Computed values

monoclinic Cs2Sr3Cl8 (C2/m) / r²SCAN / ρ_calc: 2.59 g/cm3 / formation energy with respect to competing phases: 43 meV per atom / atomisation energy per atom: 3.97 eV atom⁻¹
hexagonal Lu5Ge3C (P63/mcm) / r²SCAN / ρ_calc: 9.95 g/cm3
amorphous Ge–Te–Se–S (44 at.% Ge, 22 at.% Te, 11 at.% Se and 23 at.% S) / r2SCAN+rVV10 (remark: a learned potential made the glass) / volumetric mass density: 4.538 g/cm3 / E: 25.556 GPa / average atomic coordination: 2.840 / avg. bond length: 2.493 Å / per-atom formation energy: -0.092 eV atom⁻¹
ZnNiFeInO5 (P3m1) / r2SCAN+U / ρ_calc: 6.07 g/cm3 / formation energy with respect to competing phases: 96 meV per atom
amorphous Fe–Co–B (82 at.% Fe, 6 at.% Co and 12 at.% B) / r²SCAN (remark: a learned potential made the glass) / density d: 7.55 g/cm3
monoclinic ScGaAl2N4 (P2/m) / r²SCAN / ρ_calc: 4.986 g/cm3 / ⟨d_NN⟩: 2.065 Å / length of lattice vector a: 5.124 Å / b-axis lattice constant: 2.988 Å / lattice parameter c: 5.173 Å / angle β between the conventional lattice vectors a and c: 109.2 °
hexagonal ZrAg3 (P63/mmc) / r²SCAN / ρ_calc: 9.251 g/cm3 / ⟨d_NN⟩: 2.926 Å / length of lattice vector a: 6.038 Å / lattice parameter c: 4.717 Å / average nearest-neighbor distance at the 12-coordinate Ag site: 2.974 Å
hexagonal WRu3 (P-6m2) / r2SCAN+rVV10 / ρ_calc: 14.43 g/cm3 / formation energy with respect to competing phases: 132 meV per atom / atomisation energy per atom: 7.04 eV atom⁻¹ / N(E_F): 0.96 per eV per atom
orthorhombic Fe6ZnGa2 (Fmmm) / r²SCAN / ρ_calc: 8.06 g/cm3 / formation energy with respect to competing phases: 56 meV per atom / atomisation energy per atom: 3.96 eV atom⁻¹ / N(E_F): 0.55 per eV per atom
monoclinic Ce2Ru3Ir3B4 (P2/m) / r²SCAN / ρ_calc: 12.50 g/cm3 / formation energy with respect to competing phases: 5 meV per atom / atomisation energy per atom: 6.77 eV atom⁻¹ / N(E_F): 0.56 per eV per atom
rhombohedral Fe4Pt (R-3m) / r²SCAN / ρ_calc: 10.91 g/cm3 / formation energy with respect to competing phases: 8 meV per atom / atomisation energy per atom: 5.03 eV atom⁻¹ / N(E_F): 0.49 per eV per atom
amorphous tantalum hafnium titanium oxide (Hf/(Ta+Hf+Ti) = 0.17, Ti/(Ta+Hf+Ti) = 0.13) / r2SCAN+rVV10 (remark: a learned potential made the glass) / density d: 7.38 g/cm3
cubic Tl3TaSe4 (I-43m) / r2SCAN+rVV10 / ρ_calc: 7.55 g/cm3 / formation energy with respect to competing phases: -40 meV per atom / atomisation energy per atom: 3.95 eV atom⁻¹
hexagonal Al5C3N (P63/mmc) / r²SCAN / ρ_calc: 3.08 g/cm3 / formation energy with respect to competing phases: 47 meV per atom / atomisation energy per atom: 5.55 eV atom⁻¹; vs observed: Al5C3N (P63mc): density = 3.039 g/cm³ (X-ray density, X-ray diffraction)
BiInSe3 (P21/m) / HSE / ρ_calc: 6.455 g/cm3 / ⟨d_NN⟩: 2.753 Å / length of lattice vector a: 6.856 Å / b-axis lattice constant: 4.086 Å / lattice parameter c: 10.44 Å / angle β between the conventional lattice vectors a and c: 99.41 °
tetragonal YMg2Pd5 (I4/mmm) / r²SCAN / ρ_calc: 8.45 g/cm3 / formation energy with respect to competing phases: 24 meV per atom / atomisation energy per atom: 4.28 eV atom⁻¹ / N(E_F): 0.28 per eV per atom
orthorhombic PbBiO2(IO3) (Aem2) / r2SCAN+rVV10 / ρ_calc: 7.11 g/cm3 / formation energy with respect to competing phases: 129 meV per atom / atomisation energy per atom: 3.52 eV atom⁻¹
cubic TiMnCoRh (F-43m) / r²SCAN / ρ_calc: 8.10 g/cm3
triclinic KTl3Cr2V2Cl10F2 (P1) / r²SCAN / ρ_calc: 4.34 g/cm3 / formation energy with respect to competing phases: 28 meV per atom / atomisation energy per atom: 3.62 eV atom⁻¹
rhombohedral NaBiO3 (R3c) / r²SCAN / ρ_calc: 7.07 g/cm3 / formation energy with respect to competing phases: 44 meV per atom / atomisation energy per atom: 3.61 eV atom⁻¹; vs observed: NaBiO3 (R-3): density = 6.5 g/cm³ (given as relative density)
ZnIn2SnSb4 (I-42m) / r2SCAN+rVV10 / ρ_calc: 5.69 g/cm3 / formation energy with respect to competing phases: 5 meV per atom / atomisation energy per atom: 2.84 eV atom⁻¹
triclinic Y2TaTe5 (P-1) / r2SCAN+rVV10 / ρ_calc: 6.34 g/cm3 / formation energy with respect to competing phases: 96 meV per atom / atomisation energy per atom: 4.81 eV atom⁻¹ / N(E_F): 0.14 per eV per atom
monoclinic LiSr3MoO6 (C2/c) / r²SCAN / ρ_calc: 5.05 g/cm3 / formation energy with respect to competing phases: -6 meV per atom / atomisation energy per atom: 5.43 eV atom⁻¹
ZrTiC (F-43m) / r²SCAN / ρ_calc: 5.38 g/cm3 / formation energy with respect to competing phases: 52 meV per atom / atomisation energy per atom: 6.69 eV atom⁻¹ / N(E_F): 0.32 per eV per atom
TiNbC2 (R3m) / r²SCAN / ρ_calc: 6.248 g/cm3 / ⟨d_NN⟩: 2.190 Å / length of lattice vector a: 3.076 Å / lattice parameter c: 16.04 Å / average nearest-neighbor distance at the 6-coordinate Nb site: 2.254 Å
full-Heusler VCo2Ga / GGA-PBEsol / ρ_calc: 8.628 g/cm3 / ⟨d_NN⟩: 2.461 Å / length of lattice vector a: 5.684 Å / average nearest-neighbor distance at the 8-coordinate Ga site: 2.461 Å; vs observed: a = 5.782 Å (diffraction)
NbRh0.25Fe0.75P (Pnma), statistically disordered mixed crystal / r²SCAN / ρ_calc: 8.17 g/cm3 / excess volume over the linear Vegard interpolation between end members: 0.1 %
amorphous aluminum zirconium hafnium oxide (Zr/(Al+Zr+Hf) = 0.24, Hf/(Al+Zr+Hf) = 0.14) / r2SCAN+rVV10 (remark: a learned potential made the glass) / volumetric mass density: 4.995 g/cm3 / E: 147.130 GPa / average cation CN: 5.374 / avg. bond length: 1.957 Å / per-atom formation energy: -3.406 eV atom⁻¹
trigonal HfW2Be2C4 (P-3m1) / HSE / ρ_calc: 11.79 g/cm3 / formation energy with respect to competing phases: 190 meV per atom
tetragonal MnZnAl2 (P4/mmm) / r²SCAN / ρ_calc: 5.00 g/cm3 / N(E_F): 0.369 per eV per atom
Ba3NbSn2O9 (P-3m1) / r²SCAN / ρ_calc: 6.714 g/cm3 / ⟨d_NN⟩: 2.219 Å / length of lattice vector a: 5.905 Å / lattice parameter c: 7.260 Å / average nearest-neighbor distance at the 6-coordinate Nb site: 2.004 Å
rhombohedral LaAlO3 (R-3c) / r²SCAN / ρ_calc: 6.51 g/cm3; vs observed: density = 6.532 g/cm³ (perovskite, from unit-cell volume)